{"compound": "BaTiO3", "space_group": "Amm2, #38", "method": "hybrid DFT (HSE06)", "calculated direct band gap [eV]": 4.37, "calculated E_g (with SOC) [eV]": 3.88, "density [g/cm^3]": 5.99, "energy relative to competing phases [meV/atom]": -28, "measured": "BaTiO3 (P4mm): smallest direct gap 3.05 eV (298 K, optical absorption), band gap 3.2 eV, density 5.9 g/cm³ (single crystal, given as specific gravity)"}
{"compound": "Ta9VO25", "space_group": "I-4, #82", "system": "tantalum antisite on the vanadium site", "method": "r2SCAN with HSE06 band edges", "no. of unpaired electrons for defect charge +3": 1, "no. of unpaired electrons for defect charge +2": 0.00, "no. of unpaired electrons for defect charge 0": 0.00}
{"compound": "Tl3CdPu2S6", "space_group": "C2/m, #12", "method": "r2SCAN+rVV10", "Pu 5f orbital occupancy per atom": 5.1, "centre of gravity of the occupied Pu 5f states with respect to the top of the valence band [eV]": -1.38, "S 3p orbital occupancy per atom": 4.6, "centre of gravity of the occupied S 3p states with respect to the top of the valence band [eV]": -2.75}
{"compound": "Al2GeSe", "space_group": "I-42d, #122", "system": "electrons in the conduction band", "method": "r2SCAN + spin-orbit coupling", "(S²σ/τ)_max at room temperature subject to abs(S) ≥ 100 μV/K [×10¹⁰ W/(m K² s)]": 6.8, "(S²σ/τ)_max at T = 900 K subject to abs(S) ≥ 100 μV/K [×10¹⁰ W/(m K² s)]": 44}
{"compound": "In3GaBi", "space_group": "P21/m, #11", "method": "r2SCAN+rVV10", "imaginary part of the interband dielectric function at 3 eV": 12, "imaginary part of the interband dielectric function at 5 eV": 2.3}
{"compound": "Ca3Mg2Cu2As4", "space_group": "P-3m1, #164", "method": "r2SCAN + spin-orbit coupling", "remark": "The undoped crystal's own electrons and holes change the coefficient by 10 μV/K or more up to 10¹⁸ per cm³ at 600 K and up to 10¹⁹ at 900 K, and the second set's often at heavier doping and lower temperature too. Those values hang on the gap, and on giving electrons and holes the same relaxation time. r2SCAN usually makes a gap too narrow. HSE06 gives these bands a gap of 0.87 eV", "intrinsic S at room temperature [μV K⁻¹]": 226, "intrinsic S at 600 K [μV K⁻¹]": 136, "intrinsic S at 900 K [μV K⁻¹]": 104}
{"compound": "CuScOTe", "space_group": "P4/nmm, #129", "method": "DFT (r2SCAN)", "static dielectric constant": 31.6}
{"compound": "NiPt2SnSb2", "space_group": "P63/mmc, #194", "method": "DFT (r2SCAN)", "total magnetic moment per atom [Bohr magnetons per atom]": 0.00}
{"compound": "MgHgCd2Se4", "space_group": "I-42m", "method": "r2SCAN + spin-orbit coupling", "remark": "The undoped crystal's own electrons and holes change the coefficient by 10 μV/K or more up to 10¹⁸ per cm³ at 900 K, and the second set's often at heavier doping and lower temperature too. Those values hang on the gap, and on giving electrons and holes the same relaxation time. r2SCAN usually makes a gap too narrow. HSE06 gives these bands a gap of 1.50 eV", "intrinsic charge-carrier density (n_i, 600 K) [cm^-3]": 6.7e+14, "intrinsic charge-carrier density (n_i, 900 K) [cm^-3]": 4.2e+16}
{"compound": "Mo3Ni2N", "space_group": "P4132, #213", "method": "DFT (r2SCAN)", "ε′(633 nm)": 0.54, "Im(ε) at 633 nm": 39}
{"compound": "MgAg2SnSe4", "space_group": "I-42m", "system": "+1.5% biaxial strain in the (110) plane", "method": "TPSSh", "calculated band gap [eV]": 0.82}
{"compound": "AsS", "space_group": "P63/mmc, #194", "method": "DFT (r2SCAN)", "remark": "doubtful: it includes the strain energy of another functional's geometry", "ΔE (vs. C2/c phase) [meV/atom]": 557.4}